Simulation summary

At the PET-OMat-S (machine-learned potential) level, HfNiSi (hafnium nickel silicide) in F-43m, no. 216 (under 2 GPa) shows a volume of 15.8 Å³ per atom.

According to DFT-PBEsol, InAlN2 (indium aluminum nitride) in R3m, no. 160 (biaxial ε_∥ = -1%, (0001) plane) has a shear modulus (Hill average) of 74.97 GPa, a Young's modulus (Hill average) of 196.4 GPa, an elastic constant C11 of 290.4 GPa, an elastic constant C12 of 113.8 GPa and an elastic constant C13 of 94.97 GPa.

According to DFT (r2SCAN), fcc iridium has a volume of 14.2 Å³ per atom. As measured, it has a volume of 14.15 Å³/atom (diffraction).

At the DFT (r2SCAN) level, LiRbGeF6 in F-43m, no. 216 shows a density of 3.68 g/cm³, an energy above competing phases of 60 meV/atom and a cohesive energy of 4.20 eV/atom.

According to PBE+D3(BJ), a sheet of tolbachite (copper(II) chloride) in C2/m, no. 12 (number of layers: 4) has a cleavage energy of 0.22 J/m².

At the rSCAN level, ZnTe (zinc telluride) in F-43m, no. 216 (biaxial ε_∥ = -0.5%, (110) plane) shows a hole mass (harmonic mean over directions) of 0.226 m_e, an energy relative to the unstrained cell of 0.623 meV/atom and a mean in-plane stress, positive in tension of -0.513 GPa. As measured, unstrained ZnTe (zincblende, F-43m) has a hole mass of 0.65 m_e.

At the DFT-PBE level, InSb (indium antimonide) in P4/mmm, no. 123 shows a bulk modulus of 45 GPa. In the lab, InSb (zincblende, F-43m) shows a bulk modulus of 47.4 GPa.

According to DFT (r2SCAN), the Li-In compound Li2In3 in I4/mmm, no. 139 has a density of 5.68 g/cm³, a cohesive energy of 2.34 eV/atom and a states at Fermi level of 0.328 per eV per atom.

At the Boltzmann equation in r2SCAN level, CoSb3 in Im-3 shows a share of the lattice thermal conductivity that is tunnelling between modes at 300 K by the Boltzmann equation in r2SCAN of 1 %, a mean lattice thermal conductivity in r2SCAN at 300 K of 12.66 W/(m K), a ratio of the best direction's lattice thermal conductivity to the worst's at 300 K by the Boltzmann equation in r2SCAN of 1.00, a lattice thermal conductivity in its worst direction at 300 K by the Boltzmann equation in r2SCAN of 12.66 W/(m K) and a mean width of the phonons, as a share of their frequency, at 300 K by the Boltzmann equation in r2SCAN of 0.4 %. In experiments on CoSb3 (Im-3), the thermal conductivity is 5 W/(m K) (skutterudite, 300 K).

At the r2SCAN, of the electrons alone level, delafossite CuGaO2 in R-3m shows a refractive index of 2.339 and a birefringence of 0.308.

At the DFT (r2SCAN) level, the La-Cu compound La3Cu2 in P4/mbm, no. 127 shows a net magnetic moment of 0.00 μB per atom.

At the r2SCAN+rVV10 level, Ca3PbN in Pnma shows a density of 4.67 g/cm³, an energy above competing phases of 22 meV/atom, a cohesive energy of 3.84 eV/atom and a states at Fermi level of 0.11 per eV per atom.

At the hybrid DFT (HSE06) level, BaPb2S3 (barium lead sulfide) in I4/mmm, no. 139 shows a volume of 28.8 Å³ per atom.

At the DFT-PBEsol level, VWGe4 (vanadium tungsten germanide) in P4/mmm, no. 123 shows a formation energy of -0.14 eV per atom.

At the DFT (r2SCAN) level, NaLiSe in Pnma shows a formation energy of -1.36 eV per atom.

According to r2SCAN+rVV10, SeBr2Cl2 in I-42m, no. 121 has a net magnetic moment of 0.00 μB per atom.